BaCl2Cu2O6Te2 in P2_1 by r2SCAN+U → Curie temperature (Tc) 18 K, TMF 41 K, TCW -45 K, energy width of the spin-wave spectrum 21 meV
Cr8Mn3S16Zn in R3m by DFT (r2SCAN) → Curie temperature (Tc) 64 K, TMF 148 K, TCW 38 K, energy width of the spin-wave spectrum 46 meV, spin stiffness D 23 meV Å², exchange stiffness A 0.35 pJ/m
CoMn3O8 in P6_3mc by r2SCAN+U → Curie temperature (Tc) 91 K, TMF 158 K, TCW -25 K, spin stiffness D 29 meV Å², exchange stiffness A 0.79 pJ/m
CuO3V in Im-3 by DFT (r2SCAN) → Curie temperature (Tc) 288 K, TMF 353 K, TCW 353 K; vs experimental value: CuO3V (CuO3V I, triclinic distorted ilmenite, P-1): Curie-Weiss temperature = -41 K (dc susceptibility)
Ni2O6SbSc in R3 by r2SCAN+U → Curie temperature (Tc) 42 K, TMF 60 K, TCW -63 K, energy width of the spin-wave spectrum 16 meV; vs experimental value: Curie-Weiss temperature = -120 K (from the magnetic susceptibility, on a powder)
CuFe2O4 in P4_122 by DFT (r2SCAN) → Curie temperature (Tc) 789 K, TMF 1110 K, TCW -1080 K, energy width of the spin-wave spectrum 225 meV, spin stiffness D 2300 meV Å², exchange stiffness A 12 pJ/m; vs experimental value: CuFe2O4 (inverse spinel): Curie temperature = 728 K
NiO6SbSr2 in I4/m by r2SCAN+U → Curie temperature (Tc) 68 K, TMF 84 K, TCW 84 K, energy width of the spin-wave spectrum 63 meV, spin stiffness D 231 meV Å², exchange stiffness A 0.76 pJ/m
CuPt3Rh in P2_1/m by DFT (r2SCAN) → Curie temperature (Tc) 181 K, TMF 299 K, TCW 265 K, energy width of the spin-wave spectrum 389 meV